Within HSE06+D3, Mo2WSe6 (space group Cm) (at 1.5 GPa) is found to have an atomic volume of 19.4 Å³ per atom.
triclinic C21H14BrNO (space group P-1) was studied in r2SCAN+rVV10, where its atomic volume equals 10.1 Å³ per atom.
Within DFT-PBEsol, MnFeAl (space group I4mm) is found to have an atomic volume of 11.1 Å³ per atom.
In experiments on Ta2Te3 (C2/m), the volume is 25.83 Å³/atom (diffraction). Within r2SCAN+D3(BJ), monoclinic Ta2Te3 (space group C2/m) is found to have an atomic volume of 26.3 Å³ per atom.
Within DFT-r2SCAN, tetragonal Nb11Tc6H (space group I-4m2) is found to have an atomic volume of 15.9 Å³ per atom.
Within DFT-r2SCAN, Mg2AlSi2 (space group P4/mbm) is found to have an atomic volume of 17.8 Å³ per atom.
Within DFT-HSE06, orthorhombic ordered CdS0.4Te0.6 (space group Imm2) is found to have an atomic volume of 31.0 Å³ per atom.
monoclinic Pb3CdSe4 (space group C2/m) was studied in DFT-HSE06, where its atomic volume equals 27.7 Å³ per atom.